Hf2Ge in I4/mcm, biaxially strained by +1.5% in the (001) plane | DFT-PBEsol | volume 19.2 Å³ per atom
sulvanite copper niobium sulfide | Boltzmann equation in PBEsol | mean lattice thermal conductivity in PBEsol at 300 K 5.30 W/(m K) [expt.: thermal conductivity 2.71 W/(m K) (polycrystal, 323 K, laser flash)]
Si7BC7N in R3m | DFT-r2SCAN | density 3.20 g/cm³ | cohesive energy 6.38 eV/atom
hcp lanthanum metal in P63/mmc, biaxially strained by -1.5% in the (10-10) plane | revTPSS | density of states within about 0.2 eV of the Fermi level 1.802 states/eV per atom
PrOs4Si2 in Cmmm | DFT-PBE (remark: 4f moments left out) | net magnetic moment 0.00 μB per atom
rocksalt lithium chloride in Fm-3m | HSE06@PBE | calculated smallest direct gap 7.881 eV [expt.: band gap 9.4 eV]
TiNb2 in I4/mmm | DFT-r2SCAN | net magnetic moment 0.00 μB per atom
ordered Mg0.75Zn0.25O in P4/mmm | DFT-r2SCAN | volume 9.4 Å³ per atom
rhombohedral sodium azide | PET-OMAD-S (machine-learned potential) | lowest optical phonon at the zone centre (negative if imaginary) 119.8 cm⁻¹
ordered Mg0.5Zn0.5Cl2 in C2/m | LDA (VWN) | calculated smallest direct gap 4.218 eV
stishovite (silicon dioxide), ε_[100] = +2%, uniaxial | RPBE+D3 | energy relative to the unstrained cell 2.732 meV/atom | uniaxial stress, positive in tension 5.782 GPa
GaIn2BN4 in P3m1 | GW (G0W0@PBE) | calculated smallest direct gap 0.980 eV